When BeGeSb₂ [I4̄2d] is calculated with r²SCAN + SOC (remark: The undoped crystal's own electrons and holes change the coefficient by 10 μV/K or more up to 10¹⁹ per cm³ at 300 K, up to 10¹⁹ at 600 K and up to 10²⁰ at 900 K, and the second set's often at heavier doping and lower temperature too. Those values hang on the gap, and on giving electrons and holes the same relaxation time. r2SCAN usually makes a gap too narrow. HSE06 gives these bands a gap of 0.36 eV), the undoped conductivity over relaxation time (a, 300 K) is 0.75 ×10¹⁸ per Ω m s, the undoped conductivity over relaxation time (a, 600 K) is 2.7 ×10¹⁸ per Ω m s, the undoped conductivity over relaxation time (a, 900 K) is 5.6 ×10¹⁸ per Ω m s, the undoped conductivity over relaxation time (c, 300 K) is 0.53 ×10¹⁸ per Ω m s, the undoped conductivity over relaxation time (c, 600 K) is 1.9 ×10¹⁸ per Ω m s and the undoped conductivity over relaxation time (c, 900 K) is 4.1 ×10¹⁸ per Ω m s.
When MgTiO3 (R-3) is measured, the highest zone-centre phonon is 714 cm⁻¹ (powder, 293 K, Raman spectroscopy). We ran rigid-ion Morse (force field) on MgTiO₃ (magnesium titanate) [C2/m] (remark: doubtful: it relaxed to a cell whose proportions differ from the given one's by over 8%; without LO-TO splitting) and found that its highest zone-center phonon frequency is 816 cm-1.
We ran r²SCAN + SOC on RaThN₂ [P6₃/mmc] and found that its valence spin splitting is 0.00 meV, its valence spin splitting coefficient α is 0.00 eV Å, its conduction spin splitting is 0.00 meV and its conduction spin splitting coefficient α is 0.00 eV Å.
When SnC₂N₄ [Pn3̄m] is calculated with PBEsol, the static dielectric constant is 5.1.
When MgVO₂ [R3̄m] (temperature: 600 K) is calculated with r²SCAN+U, the frequency below which heat is carried (50%) is 153 cm-1 and the frequency below which heat is carried (90%) is 369 cm-1.
We ran r²SCAN+U on Ca₄VF₁₀ [C2/m] and found that its electron density of states mass is 7.2 m_e, its effective density of conduction states at 300 K is 4.8e+20 per cm³, its distance to the next conduction band of its spin is 0.55 eV, its hole mass is 13 m_e, its hole density of states mass is 7.2 m_e and its effective density of valence states at 300 K is 4.9e+20 per cm³.
When Ba₂Pt₆GaSb [C2/m] is calculated with r2SCAN, the unscreened plasma energy of free electrons is 3.30 eV, the least unscreened plasma energy over polarisations is 2.14 eV, the lowest plasmon is 11.09 eV, the sunlight absorbed by an opaque piece is 45 %, the daylight through a 10 nm film is 24 % and the width of hyperbolic range is 0.00 eV.
We ran r²SCAN with HSE06 band edges on a Li substitutional on Be in chalcopyrite BeGeN₂ (at the chemical potentials of the host's decomposition phases) (remark: further charges may be stable) and found that its formation energy with Fermi level at valence band top (charge 0) is 2.70 eV and its formation energy with Fermi level at valence band top (charge -1) is 3.51 eV.
We ran r²SCAN shifted to the HSE06 gap on Cs₃PbHg₂F₉ [P3̄m1] and found that its refractive index at long wavelengths is 1.71, its electronic permittivity is 2.91, its refractive index at 589 nm is 1.75, its birefringence at long wavelengths is 0.007, its birefringence at 589 nm is 0.011 and its Abbe number is 21.
As measured, KCdCO3F (P-6m2) has a volume of 14.44 Å³/atom (293 K, diffraction). When KCdCO₃F [P6̄m2] is calculated with PET-MAD-S 1.6 (machine-learned potential), the volume is 13.9 Å³/atom.
We ran SG4 on Te substituting for P (site 3 of 4) in In5AlP4As2 [Pm] (1 in 16) (remark: doubtful: it includes the strain energy of another functional's geometry) and found that its substitution energy is 0.58 eV.
We ran r2SCAN on SrRh2Sn [P63/mmc] and found that its absorption of a small sphere in water (400 to 700 nm) is 19 μm²/μm³ and its absorption of a small sphere in water (700 to 1350 nm) is 6.4 μm²/μm³.
We ran PET-OMAD-S (machine-learned potential) on AgPtB [P3̄m1] (-2% uniaxial strain parallel to [112̄0]) and found that its volume is 13.1 Å³/atom.
We ran r2SCAN on RbSiH3 [P21/m] and found that its bulk modulus is 12 GPa.
We ran r2SCAN on Fe₇Al₂ [P3̄m1] and found that its width of hyperbolic range is 0.00 eV and its mean interband ε2 from 800 to 2500 nm is 30.
When TaRuAs [F-43m] is calculated with r²SCAN+rVV10 (remark: doubtful), the mean electron effective mass is 0.31 m_e.
When C18H16CdN14O2 [P-1] is calculated with r²SCAN+rVV10, the electron density of states mass is 7.6 m_e, the effective density of conduction states at 300 K is 5.2e+20 per cm³, the distance to the next conduction band is 0.12 eV, the hole mass is 4.4 m_e, the hole density of states mass is 4.5 m_e and the effective density of valence states at 300 K is 2.4e+20 per cm³.
We ran r²SCAN+rVV10 on PrSbTe [P4/nmm] (remark: 4f levels left out) and found that its theoretical band gap with spin-orbit coupling is 0.00 eV.
We ran r²SCAN+U on alpha-nickel pyrophosphate and found that its effective density of valence states at 300 K is 3.2e+20 per cm³, its distance to the next valence band of its spin is 0.04 eV and its distance to the valence top of the other spin is 0.05 eV.
We ran r2SCAN on Ca₅Pt₂Au [I4/mcm] and found that its reflectance (450 nm) is 48 %, its reflectance (550 nm) is 59 %, its reflectance (633 nm) is 61 % and its reflectance (650 nm) is 61 %.
When a vacancy on the U sublattice in Li₄UO₅ [I4/m] is calculated with r²SCAN with HSE06 band edges, the unpaired electrons (charge +1) is 1, the unpaired electrons (charge 0) is 0.00, the unpaired electrons (charge -1) is 1, the unpaired electrons (charge -2) is 0.00 and the unpaired electrons (charge -3) is 1.
When RbTlPuCl₆ [P3̄1c] is calculated with r²SCAN+rVV10, the electron density of states mass is 13 m_e, the effective density of conduction states at 300 K is 1.2e+21 per cm³, the distance to the next conduction band of its spin is 0.00 eV, the distance to the conduction bottom of the other spin is 1.05 eV, the hole mass is 7.5 m_e and the hole density of states mass is 6.5 m_e.
We ran r2SCAN on MgAl₅ [Amm2] and found that its resistivity times mean free path along worst axis is 7.72 ×10⁻¹⁶ Ω m².
When amorphous Te-Sb-Si (19 at.% Sb and 18 at.% Si, balance Te) is calculated with r²SCAN+rVV10 (remark: a learned potential made the glass), the density is 5.11 g/cm³.